Simulation summary

## BaNiS2O8 [R-3, no. 148]
SevenNet-0 (machine-learned potential) results
bulk modulus: 51 GPa

## gadolinium tantalum oxide GdTa3O9 [P21/m, no. 11]
r2SCAN results
hole mass (along b): 1.8 m_e
hole mass (at 19° from the normal to the ab plane): 3.6 m_e
hole mass (at 19° from a): 12 m_e

## osbornite (TiN), under biaxial strain of -2% in the (111) plane
PET-MAD-S 1.6 (machine-learned potential) results
volume: 9.3 Å³/atom
measured: unstrained TiN (Fm-3m): volume 9.51 Å³/atom (diffraction)

## niobium phosphide Nb3P2 [Pnma, no. 62]
r2SCAN results
mean Bader basin volume (Nb): 14.5 Å³
mean Bader basin volume (P): 18.1 Å³

## rock-salt DyAs, hole transport
HSE06 results
highest power factor over relaxation time (300 K): 1.9 ×10¹⁰ W/(m K² s)
highest power factor over relaxation time (600 K): 5.8 ×10¹⁰ W/(m K² s)
highest power factor over relaxation time (900 K): 10 ×10¹⁰ W/(m K² s)

## magnesium zinc oxide Mg5ZnO6 [C2/m, no. 12], hole transport
r2SCAN + SOC results
Seebeck coefficient at 600 K (doping 1e+18 per cm³): 707 μV/K
Seebeck coefficient at 600 K (doping 1e+19 per cm³): 509 μV/K
Seebeck coefficient at 600 K (doping 1e+20 per cm³): 316 μV/K
Seebeck coefficient at 600 K (doping 1e+21 per cm³): 158 μV/K

## HfTiS2Se2 [P-3m1], -1% biaxial strain in the (0001) plane
r2SCAN+rVV10 results
density of states within about 0.2 eV of the Fermi level: 0.205 states/eV per atom

## lithium tin oxide Li8SnO6 [R-3, no. 148]
r2SCAN results
remark: without LO-TO splitting
highest zone-center phonon frequency: 648 cm-1

## BN [P63/mmc], N 1s core level
HSE06 results
binding energy from the valence band top: 395.82 eV

## Li4P2O7 [P-1]
r2SCAN results
rms displacement at 298 K (Li, a): 0.108 Å
rms displacement at 298 K (Li, b): 0.128 Å
rms displacement at 298 K (Li, c): 0.107 Å
rms displacement at 298 K (P, a): 0.077 Å
rms displacement at 298 K (P, b): 0.081 Å
rms displacement at 298 K (P, c): 0.075 Å

## D022 TaAl3 [I4/mmm], Pd substituting for Ta, 1 in 9
OFR2 results
density of states within about 0.4 eV of the Fermi level: 0.217 states/eV per atom

## rubidium beryllium plutonium fluoride RbBe2PuF8 [R32, no. 155]
HSE06 results
theoretical least direct gap: 3.75 eV